Computed values

| Crystal | Space group | System | Functional | Result | experiment |
|---|---|---|---|---|---|
| α-VIr | Cmmm | - | r2SCAN | cell volume per atom 14 Å³ per atom | volume = 13.67 Å³/atom (diffraction) |
| KLi6RuO6 | R-3m | - | r2SCAN | effective hole mass parallel to the ab plane 8.7 m_0; hole effective mass along the c axis 20 m_0 | - |
| NbRuCoAl | F-43m, #216 | - | optB88-vdW | magnetic moment 0.2 μB/atom | - |
| Ir2Co | I4/mmm, #139 | - | r2SCAN | lattice parameter a 2.681 angstrom; c 10.99 angstrom; density 18.65 g cm⁻³; average nearest-neighbour interatomic distance 2.606 angstrom; separation of the closest pair of atoms 2.606 angstrom | - |
| Cu5Au3Zn3 | Cm, #8 | - | r2SCAN | total DOS at the Fermi energy calculated with SOC 0.27 per eV per atom | - |
| La3PdO | Pnma | - | r2SCAN | ρλ along the worst axis 30.9 ×10⁻¹⁶ Ω m² | - |
| SrMo2O4 | P-1, #2 | - | r²SCAN+rVV10 | density 6.37 g cm⁻³; energy relative to competing phases 57 meV atom⁻¹; atomization energy per atom 5.99 eV/atom | - |
| MnCrWO6 | P-1, #2 | - | HSE06 | maximum absolute site-projected moment within Mn spheres 3.45 Bohr magnetons; maximum absolute site-projected moment within Cr spheres 2.38 Bohr magnetons | - |
| CsTmCdTe3 | Cmcm | at 300 K | r²SCAN+rVV10 | frequency ω at which the normalized cumulative κ_L of 100 nm grains reaches 50% 34 cm^-1; frequency ω at which the normalized cumulative κ_L of 100 nm grains reaches 90% 88 cm^-1 | - |
| Lu5Ge3 | P63/mcm, #193 | - | BLYP | cell volume per atom 24 Å³ per atom | - |
| ThOsSi3 | I4mm, #107 | (100) surface, 12.6 Å thick | r2SCAN | work function Φ 4.2 eV | - |
| calcite-type magnesium carbonate | - | - | HSE06 | lattice parameter a 4.634 angstrom; c 15.067 angstrom | a = 4.633, c = 15.016 Å (magnesite, synthetic) |
| Ga3AlP3Sb | R3m, #160 | (11-20) surface, 6.0 Å thick | HSE06 | surface electron affinity 4.7 eV | - |
| CaAl2O4 | P21/m | - | r2SCAN | hydrostatic pressure coefficient of the energy gap 16.1 meV/GPa; calculated dE_g/d ln V -2.70 eV; calculated volume deformation potential of the minimum direct band gap -8.33 eV; hydrostatic bulk modulus 168 GPa | - |
| MnI2Br5 | I4, #79 | - | HSE06 | calculated E_gap 0.0 eV | - |
| Sr2Ge3Al | P-6m2, #187 | - | PBEsol | free-carrier plasma energy averaged over all directions 4.275 eV; free-carrier plasma energy in the ab plane 4.829 eV; c-axis Drude plasma frequency 2.860 eV; directionally averaged resistivity–mean free path product 18.66 10⁻¹⁶ Ω m²; bulk resistivity × MFP, basal plane 15.13 10⁻¹⁶ Ω m²; c-axis resistivity scaling figure of merit (ρ_0λ) 35.01 10⁻¹⁶ Ω m² | - |